First-principles data

r2SCAN gives recoil-free γ-ray resonance absorption by gadolinium-155 in CaGdPt2 in P4/mmm a Gd isomer shift relative to the SmPd3 source of 0.17 mm/s, an electric quadrupole interaction parameter eQV_zz for gadolinium of 1.20 mm/s, a Vzz(Gd) of 2.72 ×10²¹ V/m² and a η of the EFG at Gd of 0.00.

r²SCAN+rVV10 predicts that the (001) surface plane of Pb3SI3Br in P21/m (I termination above Br, from the bulk band edges) has a CBM depth below vacuum of 3.78 eV.

r²SCAN+rVV10 with HSE06 band edges gives thulium incorporated on the cadmium sublattice in MgCdSe2 in P3m1 (in the growth that favours it most) an E_f(q = +1, EF = E_VBM) of -0.65 eV and an E_f(q = 0, EF = E_VBM) of 1.68 eV.

r2SCAN gives Sr2Pt3InSi4 in P-4m2 a R(450 nm) of 41 %, a R(550 nm) of 43 %, a R(633 nm) of 55 % and a R(650 nm) of 57 %.

r2SCAN predicts that CuAmOS in P4/nmm has a Fermi-level density of states of 0.41 per eV per atom.

PBEsol predicts that FeCr2S4 in C2/m has an average volume per atom of 12.9 Å³/atom. Experiment gives FeCr2S4 (Fd-3m) a volume of 17.83 Å³/atom (diffraction).

PET-OMat-S (machine-learned potential) gives half-Heusler TaFeSb (+2.4% biaxial strain in the (111) plane) a strain energy of 15.56 meV/atom and an average of the two in-plane principal stresses (tension taken as positive) of 5.918 GPa.

rVV10 predicts that PbSnS2 in Amm2 (on the lattice of PbSnSe2) (remark: doubtful) has an electron effective mass m* of 0.19 m0.

r2SCAN gives α-ruthenium tetraphosphide in P21/c an elastic modulus c46 of 22.1 GPa.

r²SCAN+rVV10 gives C4H4N4Cl2 in P21/c an effective mass of electrons along the ab-plane normal of 1.3 m0 and a me* along a of 4.0 m0.

r²SCANh predicts that LiRhS2 in Fd-3m has an average volume per atom of 15.8 Å³/atom.

HSE06 gives ZnSnSb2 in I-42d (+1.2% biaxial strain in the (001) plane) an average volume per atom of 32.1 Å³/atom.

r²SCAN+U predicts that Ba2FeNbO6 in P63/mmc has a Ba root mean square displacement (1D RMSD) at 0 K of 0.036 Å, a Fe root mean square displacement (1D RMSD) at 0 K of 0.040 Å, a Nb root mean square displacement (1D RMSD) at 0 K of 0.031 Å and an O root mean square displacement (1D RMSD) at 0 K of 0.059 Å.

r²SCAN+SOC gives AgTaS3 in Cmcm (remark: The undoped crystal's own electrons and holes change the coefficient by 10 μV/K or more up to 10¹⁹ per cm³ at 300 K, up to 10²⁰ at 600 K and up to 10²⁰ at 900 K, and the second set's often at heavier doping and lower temperature too. Those values hang on the gap, and on giving electrons and holes the same relaxation time. r2SCAN usually makes a gap too narrow. HSE06 gives these bands a gap of 0.41 eV) an undoped a-axis Seebeck coefficient at 300 K of -59 uV/K, an undoped a-axis Seebeck coefficient at 600 K of -49 uV/K, an undoped a-axis Seebeck coefficient at 900 K of -55 uV/K, a Seebeck coefficient along b at zero doping and T = 300 K of -53 uV/K, a Seebeck coefficient along b at zero doping and T = 600 K of -39 uV/K and a Seebeck coefficient along b at zero doping and T = 900 K of -30 uV/K.

r²SCAN+rVV10 gives defect chalcopyrite cadmium aluminum selenide (at 600 K) a κL,a of 2.2 W/(m K), a lattice thermal conductivity along the b axis of 2.2 W/(m K) and a κL,c of 2.3 W/(m K).

r²SCAN with HSE06's shift gives glassy 81TiO2·19Ta2O5 (remark: a learned potential made the glass) a calculated optical band gap Eg from the Tauc plot of 4.073 eV and a refractive index n at λ = 633 nm of 2.337.

r²SCAN+rVV10 predicts that amorphous Si75La25 oxynitride with 67% N (remark: a learned potential made the glass; this method failed its lab check; its conductivities tend to be low) has an Allen-Feldman thermal conductivity at 100 K of 0.340 W/(m K), an Allen-Feldman thermal conductivity at 150 K of 0.515 W/(m K), an Allen-Feldman thermal conductivity at 200 K of 0.650 W/(m K), an Allen-Feldman thermal conductivity at 250 K of 0.751 W/(m K), an Allen-Feldman thermal conductivity at 400 K of 0.930 W/(m K) and an Allen-Feldman thermal conductivity at 500 K of 0.992 W/(m K).

PBEsol predicts that CsRbLiInH6 in P3m1 has a lowest zone-centre optic mode frequency (negative when imaginary) of 45.03 cm⁻¹, a mean electronic dielectric constant ε∞ of 3.776, a directionally averaged long-wavelength refractive index of 1.943 and a ne − no of 0.079.

r2SCAN predicts that MnAu7In2Sb2 in I4/mmm has a mean atoms-in-molecules (AIM) basin volume for Mn of 11.2 Å³, a mean atoms-in-molecules (AIM) basin volume for Au of 22.3 Å³, a mean atoms-in-molecules (AIM) basin volume for In of 24.5 Å³ and a mean atoms-in-molecules (AIM) basin volume for Sb of 25.5 Å³.

r²SCAN+rVV10 predicts that SnSiS3 in P21/c has an rms displacement u_rms of Sn along [100] at T = 298 K of 0.137 Å, a √⟨u_b²⟩ of Sn at 298 K of 0.168 Å, an rms displacement of Sn along c at 298 K of 0.132 Å, an rms displacement u_rms of Si along [100] at T = 298 K of 0.110 Å, a √⟨u_b²⟩ of Si at 298 K of 0.121 Å and an rms displacement of Si along c at 298 K of 0.087 Å.

r2SCAN gives Pr2US5 in Pnma an elastic modulus c11 of 110 GPa, an elastic modulus c12 of 55.3 GPa, an elastic modulus c13 of 45.0 GPa, an elastic modulus c22 of 151 GPa, an elastic modulus c23 of 51.7 GPa and an elastic modulus c33 of 127 GPa.

r2SCAN gives K3GaO3 in C2/m (at 300 K) a frequency at 50% cumulative lattice thermal conductivity for 100 nm grains of 54 cm⁻¹ and a frequency at 90% cumulative lattice thermal conductivity for 100 nm grains of 309 cm⁻¹.

r2SCAN predicts that Mn2CoAs3 in P-3m1 has a compression modulus of 90 GPa.

r²SCAN+rVV10 predicts that SrCuPF in P4/nmm has a second-highest principal plasma energy divided by the highest of 1, a flat-surface absorptance averaged over the solar spectrum of 66 %, a light transmittance τv of a layer of thickness 10 nm under daylight illumination of 41 %, a −ε′/ε″ (1064 nm) of 0.00, a R(1064 nm) of 25 % and a difference in reflectivity between polarization directions at a wavelength of 1064 nm of 30 points.

r2SCAN gives Zn2Al7 in P-31m an interband ε2 averaged over 800–2500 nm of 49.

r²SCAN+U gives cubic double perovskite Sr2CrTaO6 a shortest Cr–O bond length of 1.97 Å, a shortest Ta–O bond length of 1.97 Å and a shortest Sr–O bond length of 2.79 Å.

PBEsol gives Ba2SnGeO6 in P4/mmm (+2.4% biaxial strain in the (001) plane) a mean density of states in a window of roughly ±0.2 eV centred on EF of 0.180 states/eV per atom, a strain energy of 13.26 meV/atom and an average of the two in-plane principal stresses (tension taken as positive) of 6.670 GPa.

r2SCAN predicts that Sc5NiCu4 in P4/mmm has an elastic modulus c11 of 151 GPa, an elastic modulus c12 of 76.2 GPa, an elastic modulus c13 of 71.9 GPa, an elastic modulus c33 of 155 GPa, an elastic modulus c44 of 48.2 GPa and an elastic modulus c66 of 48.5 GPa.

HSE06 predicts that LuMg2MnH8 in P-3m1 has a calculated min. direct gap of 3.01 eV and a calculated energy gap including spin-orbit interaction of 2.39 eV.

r2SCAN gives Ba2PtGe in Amm2 a Fermi-level density of states of 0.42 per eV per atom.

HSE06 predicts that magnesium metavanadate in Amm2 has a calculated min. direct gap of 3.69 eV and a calculated energy gap including spin-orbit interaction of 3.66 eV.

AM05 gives MoAs2 in C2/m (+2.25% shear strain between [001] and [010]) a mean density of states in a window of roughly ±0.2 eV centred on EF of 0.359 states/eV per atom.